Calculated properties

1. Mn24Co5 (P1): r2SCAN meta-GGA computed bandgap 0.00 eV
2. niobium oxytrifluoride (P2₁2₁2₁, orthorhombic): HSE06 hybrid DFT computed bandgap 5.41 eV
3. LiLa(CN2)2 (P21/m): HSE06 hybrid DFT computed bandgap 4.27 eV
4. NiMn2Te2 (Ibam): HSE06 hybrid DFT computed bandgap 0.72 eV
5. strontium stannate (Cmcm, orthorhombic): MGGAC computed bandgap 3.61 eV [experiment: SrSnO3 (Pnma): band gap = 3.93 eV]
6. Ba₃BiO (Pm-3m, cubic): r2SCAN+rVV10 computed bandgap 0.00 eV
7. NaCaSmBr₆ (P-31c, trigonal): HSE06 hybrid DFT (remark: 4f levels left out) computed bandgap 5.13 eV
8. calcium disilicide (P4₂/mnm, tetragonal): mTASK (remark: doubtful: so small a gap may close between the k-points) computed bandgap 0.03 eV [experiment: CaSi2 (6-layer polytype, R-3m): band gap = 0 eV (metallic, no gap)]
9. ordered Cd₀.₅Hg₀.₅S (R3m, rhombohedral), at 4.5 gigapascals: HISS computed bandgap 1.57 eV
10. lithium cuprate (C2/m, monoclinic): HSE06 hybrid DFT computed bandgap 3.62 eV
11. CdZn4Se5 (R3m): r2SCAN meta-GGA computed bandgap 1.40 eV [experiment: Cd0.2Zn0.8Se (alloy, zincblende, F-43m): band gap = 2.37 eV (film, 300 K, spectroscopic ellipsometry)]
12. TiNb₃C₂N₂ (I4/mmm, tetragonal): rev-vdW-DF2 computed bandgap 0.00 eV
13. ferrous oxide (C2/c, monoclinic): HSE06 hybrid DFT computed bandgap 2.29 eV
14. C₁₂H₈Br₂CoN₄ (Pnnm, orthorhombic): HSE06 hybrid DFT computed bandgap 2.64 eV
15. AgInZrTe₃ (P2₁/m, monoclinic): HSE06 hybrid DFT computed bandgap 0.22 eV
16. ScSeF (C2/m, monoclinic): HSE06+D3 computed bandgap 2.66 eV
17. Pb₂GeTe₂Se (C2/c, monoclinic): HSE06 hybrid DFT computed bandgap 0.74 eV
18. palmierite-type Ba3Nb2O8 (R-3m): DD-r2SCANH with spin-orbit coupling computed bandgap 7.52 eV
19. Na₈HfP₄ (Fd-3m, cubic): HSE06 hybrid DFT computed bandgap 2.08 eV
20. SnGe₄Si (I-4m2, tetragonal): LAK computed bandgap 0.56 eV
21. V₀.₁₂₅Ti₀.₈₇₅O₂ (Pbca, orthorhombic), statistically disordered mixed crystal: HSE06 hybrid DFT computed bandgap 2.78 eV [experiment: undoped Ti0.875V0.125O2 (alloy, I41/amd): band gap = 2.59 eV (295 K, diffuse reflectance)]
22. V₇Mo₂ (C2/m, monoclinic): r2SCAN meta-GGA computed bandgap 0.00 eV
23. CuAu₆Ga₂ (C2/m, monoclinic): r2SCAN meta-GGA computed bandgap 0.00 eV
24. VRu2Zn (P4/mmm), -1.5% uniaxial strain along [110]: HSE03 computed bandgap 0.00 eV